Q: What does r2SCAN give for delta-TiH2?
A: The Ti 3d PDOS per atom integrated over occupied states is 3.0, the occupied Ti 3d band center relative to the Fermi level is -2.84 eV, the H 1s PDOS per atom integrated over occupied states is 1.2 and the occupied H 1s band center relative to the Fermi level is -6.54 eV.

Q: What does r2SCAN give for Tc3Re [P63/mmc]?
A: The mass per unit volume is 13.91 g/cm3, the ΔE vs. competing phases is 11 meV per atom, the cohesive energy E_c is 6.53 eV/atom and the D(E_F) is 0.90 per eV per atom.

Task: estimate the rev-vdW-DF2 result for VSnS4 [R3m].
Answer: mass per unit volume 4.229 g/cm3, average nearest-neighbor distance 2.495 Å, length of lattice vector a 3.412 Å, unit cell dimension c 34.80 Å and average nearest-neighbor distance at the 6-coordinate Sn site 2.568 Å

Q: What does r2SCAN give for MoV2TaO6 [R3] (biaxially strained by -1.6% in the (0001) plane) (remark: doubtful)?
A: The length of lattice vector a is 4.901 Å, the unit cell dimension c is 15.23 Å, the mass per unit volume is 7.463 g/cm3, the average nearest-neighbor distance is 2.009 Å, the minimum first-shell distance around Ta is 2.040 Å and the maximum distance from Ta to its first-shell neighbors is 2.114 Å.

Task: estimate the r2SCAN result for La5O4F7 [C2].
Answer: La 5d PDOS per atom integrated over occupied states 1.0, band center ε_5d − E_VBM of occupied La states -2.49 eV, La 4f PDOS per atom integrated over occupied states 0.2, band center ε_4f − E_VBM of occupied La states -1.55 eV, O 2p PDOS per atom integrated over occupied states 4.7 and band center ε_2p − E_VBM of occupied O states -0.91 eV

Task: estimate the r2SCAN result for scheelite-type WPbO4.
Answer: ΔE_f -2.08 eV/atom
As measured, WPbO4 (I41/a) has a formation enthalpy of -268.1 kcal/mol, or -1.938 eV/atom (stolzite).

Task: estimate the SevenNet-0 (machine-learned potential) result for GaHgNi2 [P42/mmc].
Answer: ΔE_f -0.08 eV/atom

Q: What does HSE06 give for Mg2PbO4 [Pmma]?
A: The theoretical bandgap is 1.73 eV.

Q: What does r2SCAN give for PtIrNi2 [R-3m]?
A: The density of states at the Fermi level with spin-orbit coupling is 0.80 per eV per atom and the spin-orbit-corrected cohesive energy E_coh is 5.21 eV/atom.

Task: estimate the r2SCAN result for IrMnTiGe [F-43m].
Answer: electron DOS effective mass 1.2 m0, effective density of states in the conduction band at room temperature 3.5e+19 cm^-3, energy separation to the next conduction band 0.29 eV, hole mass 0.43 m0, hole DOS mass m_dh 0.84 m0 and N_v at room temperature 1.9e+19 cm^-3

Q: What does r²SCAN+rVV10 give for CsSbO3 [R-3]?
A: The principal EFG component V_zz at the Cs site is -5.72 ×10²¹ V/m², the electric field gradient asymmetry η at the cesium nucleus is 0.00, the Cs quadrupolar coupling magnitude is 0.475 MHz, the highest nuclear quadrupole resonance frequency of cesium is 0.102 MHz, the principal EFG component V_zz at the Sb site is 1.32 ×10²¹ V/m² and the electric field gradient asymmetry η at the antimony nucleus is 0.00.

Q: What does r²SCAN+rVV10 give for C4H7NO6P2S2 [P-1]?
A: The elastic stiffness C11 is 66.6 GPa, the elastic stiffness C12 is 7.7 GPa, the elastic stiffness C13 is 14.6 GPa, the elastic stiffness C22 is 50.7 GPa, the elastic stiffness C23 is 27.4 GPa and the elastic stiffness C33 is 45.8 GPa.

Q: What does r2SCAN give for Zn2P2S7 [C2] (remark: signs depend on the cell's orientation)?
A: The piezoelectric stress constant (e34) is -0.10 C/m² and the piezoelectric stress constant (e36) is -0.05 C/m².

Q: What does r2SCAN give for V5Ti [P-1]?
A: The volume per atom is 14.0 A^3/atom.

Q: What does r²SCAN+rVV10 give for C32H20Cl4F6N4NiS2 [P-1]?
A: The volume per atom is 11.8 A^3/atom.

Q: What does diffusion Monte Carlo on cohesion (with LDA's fixed nodes) give for Cs3Sb2Br9 [P-3m1]?
A: The DMC atomization energy per atom is 2.80 eV/atom.

Q: What does r²SCAN+rVV10 give for PrI2Cl [Cmcm] (remark: 4f levels left out)?
A: The energy of exfoliation is 11.5 meV/Å^2, the layer exfoliation energy (ΔE_exf) is 60 meV per atom, the exfoliation energy E_exf referenced to a more stable stacking sequence is 12.5 meV/Å^2, the ionization potential of the 2D sheet is 6.71 eV and the monolayer EA is 3.52 eV.

Task: estimate the r2SCAN result for CaCu9Zn2 [I41/amd].
Answer: imaginary part of the interband dielectric function at 0.5 eV 193, imaginary part of the interband dielectric function at 0.75 eV 69, imaginary part of the interband dielectric function at 1 eV 39, imaginary part of the interband dielectric function at 1.25 eV 22, imaginary part of the interband dielectric function at 1.5 eV 13 and imaginary part of the interband dielectric function at 2 eV 6.2

Q: What does r²SCAN+rVV10 give for K3RbCs2Br6 [C2/m]?
A: The ΔE_f is -1.98 eV/atom.

Q: What does r2SCAN give for epsilon-Cu3Sb [Pmmn]?
A: The rigidity modulus is 25 GPa and the E-modulus is 70 GPa.

Q: What does MS1 give for ScBiO3 [Pcca]?
A: The volume per atom is 15.3 A^3/atom.
Experimentally, ScBiO3 (C2) has a volume of 13.73 Å³/atom (diffraction).

Q: What does HSE06+D3 give for TcMo2TaS8 [Cmcm]?
A: The theoretical bandgap is 0.97 eV.

Q: What does r²SCAN+SOC give for electrons in the conduction band of Rb2Bi2Se3O9F2 [Cm]?
A: The Seebeck coefficient S at T = 900 K and doping concentration 1e+18 cm⁻³ is -696 μV/K, the Seebeck coefficient S at T = 900 K and doping concentration 1e+19 cm⁻³ is -498 μV/K, the Seebeck coefficient S at T = 900 K and doping concentration 1e+20 cm⁻³ is -304 μV/K and the Seebeck coefficient S at T = 900 K and doping concentration 1e+21 cm⁻³ is -130 μV/K.

Q: What does r2SCAN give for HfFeCoSi2 [I-4m2]?
A: The interband ε_2 averaged over 800–2500 nm is 28.